DFT results

Within r2SCAN with spin–orbit coupling, Ta3MnFe2 [Cmmm, no. 65] is found to have a Mn orbital magnetic moment (spin quantization axis along c) of -0.007 μB and a μ_orb of Mn (spins ∥ b) of -0.010 μB.

KAg2SbS4 [I-42m, no. 121] was studied in r2SCAN and r2SCAN+rVV10 (remark: has imaginary modes), where its highest LO frequency of the IR-active modes equals 392 1/cm.

Within r2SCAN, Cu2Ag5 [C2/m] is found to have a mean Bader atomic volume of copper of 12.5 Å3 and a mean Bader atomic volume of silver of 16.9 Å3.

Within r2SCAN+U, TlFeW2O8 [P-3m1, no. 164] is found to have an energy separation to the next valence band of the same spin of 0.00 eV.

Within r2SCAN+rVV10 with HSE06 band edges, In vacancy in In2AlSb3 [I-4m2] is found to have a (3−/2−) triple acceptor level above the valence band of 0.56 eV and a (3−/2−) triple acceptor level below the conduction band of 0.38 eV.

Fr2PdI2Cl4 [I4/mmm, no. 139] was studied in r2SCAN+rVV10, where its 4d orbital population per Pd atom (occupied states) equals 8.6, its occupied Pd 4d band center relative to the valence band maximum equals -2.48 eV, its 5p orbital population per I atom (occupied states) equals 5.1, its occupied I 5p band center relative to the valence band maximum equals -1.53 eV, its 3p orbital population per Cl atom (occupied states) equals 5.5 and its occupied Cl 3p band center relative to the valence band maximum equals -2.20 eV.

GeAlGaO4 [Cc, no. 9] was studied in PBEsol, where its ⟨ε_∞⟩ equals 3.592 and its mean long-wavelength refractive index equals 1.895.

Within r2SCAN+U+rVV10, HgMn2SnCl8 [P2/m, no. 10] is found to have a convex hull distance ΔE_hull of 71 meV/atom, a ρ_calc of 3.98 g/cc and a spin-orbit-corrected formation energy per atom of -1.236 eV per atom.

CoAl2VO6 (20-25) [R3, no. 146] was studied in r2SCAN (remark: may be polar), where its surface formation energy equals 1.42 J m-2.

Within r2SCAN, PrAuAl [Pnma] is found to have a principal EFG component V_zz at the Al site of 1.14 ×10²¹ V/m², an Al-site field-gradient asymmetry parameter of 0.35, a modulus of the aluminum nuclear quadrupole coupling e²Qq/h of 4.05 MHz and a highest-frequency Al NQR line of 1.19 MHz.

Within HSE06, KSn2VBr8 [P-1, no. 2] is found to have a largest absolute integrated magnetization in any V atomic sphere of 1.84 μB.

Within r2SCAN, Ag2FeO4 [Fddd, no. 70] is found to have a paramagnetic Curie–Weiss temperature of 127 K.

Sc2Hf2Rh3 [R-3m, no. 166] was studied in r2SCAN, where its principal EFG component V_zz at the Sc site equals -3.41 ×10²¹ V/m², its Sc-site field-gradient asymmetry parameter equals 0.00, its modulus of the scandium nuclear quadrupole coupling e²Qq/h equals 18.2 MHz, its highest-frequency Sc NQR line equals 3.89 MHz, its principal EFG component V_zz at the Hf site equals 16.2 ×10²¹ V/m² and its Hf-site field-gradient asymmetry parameter equals 0.00.

cubic ZrC (-1% strain applied along the [111] axis) was studied in HSE06, where its lowest q = 0 optical phonon frequency ν_opt (minus sign if imaginary) equals 401.8 1/cm.

Within r2SCAN+rVV10, Rb2Hg3Se4 [Ibam, no. 72] is found to have a 4p orbital population per Rb atom (occupied states) of 6.0, an occupied Rb 4p band center relative to the valence band maximum of -10.68 eV, a 5d orbital population per Hg atom (occupied states) of 9.9, an occupied Hg 5d band center relative to the valence band maximum of -6.32 eV, a 4p orbital population per Se atom (occupied states) of 5.0 and an occupied Se 4p band center relative to the valence band maximum of -1.63 eV.

NpS2 (001) [P4/nmm, no. 129] (14.9 Å thick) was studied in HSE06, where its calculated bandgap equals 0.00 eV.

Within r2SCAN+rVV10 shifted to the HSE06 gap, NaOH·4H2O [P212121] is found to have an index of refraction for a-polarized light (589 nm) of 1.46, a refractive index for 589 nm light polarised parallel to the b-axis of 1.42 and a refractive index along the c axis at 589 nm of 1.46.

Within r2SCAN+rVV10, Pnnm CuSe2(010) on P42/mnm SnO2(101) (remark: this method failed a lab check: work of separation) is found to have an ideal work of separation (W_sep) of 0.491 J m-2.

Pt2CuZn6 [C2/m, no. 12] was studied in r2SCAN, where its distance between the nearest copper and zinc atoms equals 2.63 Å, its distance between the nearest platinum and zinc atoms equals 2.65 Å and its nearest-neighbour Zn–Zn distance equals 2.65 Å.

Measurements on N2 (Pa-3) find an optical gap of 8.5 eV (film, 6 K, VUV absorption). alpha-N [Pa-3, no. 205] (at 4.5 gigapascals) was studied in HSE06+D3, where its calculated bandgap equals 8.77 eV.

Within r2SCAN, Na2GaBSe4 [I-4, no. 82] is found to have a mean net atomic charge of Na from Bader analysis of 0.86 e, a mean net atomic charge of Ga from Bader analysis of 1.05 e, a mean net atomic charge of B from Bader analysis of 0.87 e and a mean net atomic charge of Se from Bader analysis of -0.91 e.

Within r2SCAN, Ba2PbOsO6 [P-1, no. 2] is found to have a 5p orbital population per Ba atom (occupied states) of 5.9, a centre of gravity of the occupied Ba 5p states with respect to the Fermi energy of -12.21 eV, a 6s orbital population per Pb atom (occupied states) of 1.8, a centre of gravity of the occupied Pb 6s states with respect to the Fermi energy of -6.44 eV, a 6p orbital population per Pb atom (occupied states) of 0.9 and a centre of gravity of the occupied Pb 6p states with respect to the Fermi energy of -4.55 eV.

P-type carriers in ZnMoO4 [P2/c, no. 13] was studied in HSE06 with spin–orbit coupling, where its (PF/τ)_max (300 K) equals 26 ×10¹⁰ W/(m K² s), its (PF/τ)_max (600 K) equals 41 ×10¹⁰ W/(m K² s) and its (PF/τ)_max (900 K) equals 45 ×10¹⁰ W/(m K² s).

Bi12GeO20 [I23] was studied in r2SCAN, where its distance between the nearest germanium and oxygen atoms equals 1.77 Å and its distance between the nearest bismuth and oxygen atoms equals 2.08 Å.

Within r2SCAN+U, Sr2SmCu2GaO7 [Ima2, no. 46] is found to have a principal EFG component V_zz at the Sr site of -3.25 ×10²¹ V/m², a Sr-site field-gradient asymmetry parameter of 0.68, a modulus of the strontium nuclear quadrupole coupling e²Qq/h of 24.0 MHz, a highest-frequency Sr NQR line of 3.84 MHz, a principal EFG component V_zz at the Cu site of -10.6 ×10²¹ V/m² and a Cu-site field-gradient asymmetry parameter of 0.04.

TaMoCo4Al2 [P4/mmm, no. 123] (under biaxial strain of +1.5% in the (001) plane) was studied in PBEsol+DMFT, where its maximum long-time d-shell magnetic moment in the paramagnetic phase equals 0.573 μB, its max. instantaneous d moment equals 1.764 μB and its ratio of the quasiparticle effective mass to the band mass equals 1.954.

NpPuO5 [C2/c] was studied in r2SCAN+U, where its magnetization equals 0.52 T.

Y3RhSn3 [C2/m, no. 12] was studied in r2SCAN, where its principal EFG component V_zz at the Rh site equals 6.08 ×10²¹ V/m² and its Rh-site field-gradient asymmetry parameter equals 0.54.

Sn2RuSe6 [I4/mmm] was studied in r2SCAN+rVV10, where its calculated bandgap equals 0.00 eV.

ZnNiVO(PO4)2 [Pnma] was studied in r2SCAN+U, where its atomic volume equals 11.3 Å^3/atom.

TiNi2B4 [Immm, no. 71] was studied in r2SCAN, where its principal EFG component V_zz at the Ti site equals -2.83 ×10²¹ V/m², its Ti-site field-gradient asymmetry parameter equals 0.53, its modulus of the titanium nuclear quadrupole coupling e²Qq/h equals 16.9 MHz, its highest-frequency Ti NQR line equals 3.51 MHz, its principal EFG component V_zz at the Ni site equals 3.19 ×10²¹ V/m² and its Ni-site field-gradient asymmetry parameter equals 0.51.

Mg3Be2Se4Te [Imm2, no. 44] was studied in HISS+SOC, where its calculated lowest direct bandgap equals 2.640 eV.